First-principles data

At the a Pourbaix diagram (r2SCAN, with tabulated energies of ions and oxides) level, Li2PtAl3O6 (R-3m) (pH: 7) shows a Pourbaix decomposition energy at pH 7 and 0.8 V of 0.13 eV atom⁻¹ and a proportion of atoms other than O and H forming aqueous or gaseous species at 0.8 V and pH 7 of 33 %.